Calculated properties

tetragonal NiCoSrSi<sub>2</sub> [#119]
functional: DFT (r2SCAN)
energy above the ground-state hull: 15 meV atom⁻¹
atomisation energy per atom: 4.61 eV/atom
density of states at the Fermi energy: 0.40 per eV per atom
unrenormalized Sommerfeld coefficient γ<sub>0</sub>: 4.75 mJ/(mol K²)
density: 5.19 g/cm3

rhombohedral NiCo<sub>2</sub>Sc<sub>4</sub> [#166]
functional: DFT (r2SCAN)
energy above the ground-state hull: 94 meV atom⁻¹
atomisation energy per atom: 4.54 eV/atom
density of states at the Fermi energy: 0.55 per eV per atom
unrenormalized Sommerfeld coefficient γ<sub>0</sub>: 9.03 mJ/(mol K²)
density: 4.95 g/cm3

orthorhombic Al<sub>2</sub>Ga<sub>2</sub>Sb<sub>2</sub>O<sub>9</sub> [#55]
functional: DFT (r2SCAN)
C<sub>v</sub>(50 K): 38 J/(mol K)
C<sub>v</sub>(100 K): 104 J/(mol K)
C<sub>v</sub>(200 K): 208 J/(mol K)
C<sub>v</sub>(298 K): 272 J/(mol K)
C<sub>v</sub>(600 K): 340 J/(mol K)
C<sub>v</sub>(1000 K): 362 J/(mol K)

hexagonal IrHf<sub>6</sub>Se<sub>2</sub> [#189]
functional: DFT (r2SCAN)
energy above the ground-state hull: 140 meV atom⁻¹
atomisation energy per atom: 6.35 eV/atom
density of states at the Fermi energy: 0.48 per eV per atom
unrenormalized Sommerfeld coefficient γ<sub>0</sub>: 10.26 mJ/(mol K²)
density: 13.56 g/cm3
DFT+SOC formation energy: -0.755 eV/atom

monoclinic GaAu<sub>3</sub>La<sub>3</sub> [#12]
functional: DFT (r2SCAN)
energy above the ground-state hull: 62 meV atom⁻¹
atomisation energy per atom: 4.40 eV/atom
density of states at the Fermi energy: 0.88 per eV per atom
unrenormalized Sommerfeld coefficient γ<sub>0</sub>: 14.56 mJ/(mol K²)
density: 9.81 g/cm3
DFT+SOC formation energy: -0.869 eV/atom

AlVAsO6 [P42nm]
functional: r²SCAN+U
C<sub>v</sub>(50 K): 6.3 J/(mol K)
C<sub>v</sub>(100 K): 35.1 J/(mol K)
C<sub>v</sub>(200 K): 104.4 J/(mol K)
C<sub>v</sub>(298 K): 149.4 J/(mol K)
C<sub>v</sub>(600 K): 200.7 J/(mol K)
C<sub>v</sub>(1000 K): 215.1 J/(mol K)

Ti5C4O [Immm], (001) surface, 15.2 Å film
functional: PBEsol+DMFT
electronic heat capacity coefficient: 7.88 mJ/(mol K²)

trigonal Sn<sub>3</sub>Sr<sub>9</sub>N<sub>2</sub> [#164]
functional: r²SCAN, harmonic, at constant volume
harmonic heat capacity C<sub>V</sub> at 298 K (r2SCAN): 333 J/(mol K)

YScN2 [R-3m]
functional: DFT (r2SCAN)
C<sub>v</sub>(50 K): 6.8 J/(mol K)
C<sub>v</sub>(100 K): 29.2 J/(mol K)
C<sub>v</sub>(200 K): 63.6 J/(mol K)
C<sub>v</sub>(298 K): 79.6 J/(mol K)
C<sub>v</sub>(600 K): 94.0 J/(mol K)
C<sub>v</sub>(1000 K): 97.6 J/(mol K)

C15 Cr<sub>2</sub>Zr [#227]
functional: PBEsol+DMFT
electronic heat capacity coefficient: 4.968 mJ/(mol K²)

tetragonal PtCaP [#109]
functional: DFT (r2SCAN)
energy above the ground-state hull: 22 meV atom⁻¹
atomisation energy per atom: 4.98 eV/atom
density of states at the Fermi energy: 0.35 per eV per atom
unrenormalized Sommerfeld coefficient γ<sub>0</sub>: 2.46 mJ/(mol K²)
density: 7.49 g/cm3
DFT+SOC formation energy: -1.253 eV/atom

rhombohedral WY<sub>6</sub>O<sub>12</sub> [#148]
functional: DFT (r2SCAN)
lattice vibrational entropy at 50 K: 21 J/(mol K)
lattice vibrational entropy at 100 K: 89 J/(mol K)
lattice vibrational entropy at 200 K: 245 J/(mol K)
lattice vibrational entropy at 298 K: 380 J/(mol K)
lattice vibrational entropy at 600 K: 671 J/(mol K)
lattice vibrational entropy at 1000 K: 902 J/(mol K)
expt.: standard entropy 383 J/(mol K)

tetragonal MoW<sub>2</sub>Ta [#99]
functional: PBEsol+DMFT
electronic heat capacity coefficient: 3.932 mJ/(mol K²)

cubic Ni<sub>6</sub>Sc<sub>12</sub>Te [#204]
functional: DFT (r2SCAN)
energy above the ground-state hull: 25 meV atom⁻¹
atomisation energy per atom: 4.57 eV/atom
density of states at the Fermi energy: 0.74 per eV per atom
unrenormalized Sommerfeld coefficient γ<sub>0</sub>: 33.1 mJ/(mol K²)
density: 4.59 g/cm3
DFT+SOC formation energy: -0.437 eV/atom

DyThNi4 [Pmmm]
functional: r²SCAN, harmonic
upper edge divided by lower edge of the lowest-frequency gap in the r2SCAN phonon spectrum (set to 1 without a gap): 1
E<sub>ZPE</sub> (r2SCAN): 23.9 meV atom⁻¹
vibrational contribution to the entropy at 298 K using the r²SCAN functional: 244.2 J/(mol K)

monoclinic Ti<sub>4</sub>CoS<sub>8</sub> [#12]
functional: DFT (r2SCAN)
energy above the ground-state hull: 0.0 meV atom⁻¹
atomisation energy per atom: 5.05 eV/atom
density of states at the Fermi energy: 0.30 per eV per atom
unrenormalized Sommerfeld coefficient γ<sub>0</sub>: 9.2 mJ/(mol K²)
density: 3.67 g/cm3

V11Rh [Immm]
functional: DFT (r2SCAN)
energy above the ground-state hull: 0.0 meV atom⁻¹
atomisation energy per atom: 4.88 eV/atom
density of states at the Fermi energy: 1.13 per eV per atom
unrenormalized Sommerfeld coefficient γ<sub>0</sub>: 32.0 mJ/(mol K²)
density: 6.95 g/cm3

tetragonal Al<sub>2</sub>Au<sub>2</sub>Zr [#129]
functional: DFT (r2SCAN)
energy above the ground-state hull: 53 meV atom⁻¹
atomisation energy per atom: 4.49 eV/atom
density of states at the Fermi energy: 0.37 per eV per atom
unrenormalized Sommerfeld coefficient γ<sub>0</sub>: 4.35 mJ/(mol K²)
density: 9.87 g/cm3
DFT+SOC formation energy: -0.584 eV/atom

MgHf2P3 [P-3m1]
functional: DFT (r2SCAN)
energy above the ground-state hull: 4 meV atom⁻¹
atomisation energy per atom: 5.29 eV/atom
density of states at the Fermi energy: 0.20 per eV per atom
unrenormalized Sommerfeld coefficient γ<sub>0</sub>: 2.88 mJ/(mol K²)
density: 7.15 g/cm3
DFT+SOC formation energy: -1.191 eV/atom

Cu2NiSi [P4/mmm]
functional: DFT (r2SCAN)
energy above the ground-state hull: 78 meV atom⁻¹
atomisation energy per atom: 4.45 eV/atom
density of states at the Fermi energy: 0.43 per eV per atom
unrenormalized Sommerfeld coefficient γ<sub>0</sub>: 4.04 mJ/(mol K²)
density: 7.96 g/cm3

a-Zr<sub>29.6</sub>Y<sub>4.4</sub>O<sub>65.9</sub>
functional: r²SCAN+rVV10
remark: a learned potential made the glass
S<sub>vib</sub> at T = 300 K: 2.29 k_B per atom
ZPE: 67.3 meV atom⁻¹

copper (Cu)
functional: DFT (r2SCAN)
energy above the ground-state hull: 0.0 meV atom⁻¹
atomisation energy per atom: 3.89 eV/atom
density of states at the Fermi energy: 0.28 per eV per atom
unrenormalized Sommerfeld coefficient γ<sub>0</sub>: 0.67 mJ/(mol K²)
density: 9.22 g/cm3
expt.: cohesive energy 3.51 eV per atom (with the zero-point energy taken out), Sommerfeld coefficient 0.691 mJ/(mol K²) (fcc), density 8.96 g/cm³ (at STP)

tetragonal InLa<sub>2</sub>Ca [#123]
functional: DFT (r2SCAN)
energy above the ground-state hull: 94 meV atom⁻¹
atomisation energy per atom: 3.42 eV/atom
density of states at the Fermi energy: 0.87 per eV per atom
unrenormalized Sommerfeld coefficient γ<sub>0</sub>: 8.20 mJ/(mol K²)
density: 5.44 g/cm3

monoclinic iron monosilicide (FeSi) [#14], uniaxially strained by +1.6% along [100]
functional: PBEsol+DMFT
electronic heat capacity coefficient: 9.090 mJ/(mol K²)
expt.: FeSi (cubic, P213): Sommerfeld coefficient 5.1 mJ/(mol K²) (linear term below 0.1 K, from defect-induced carriers)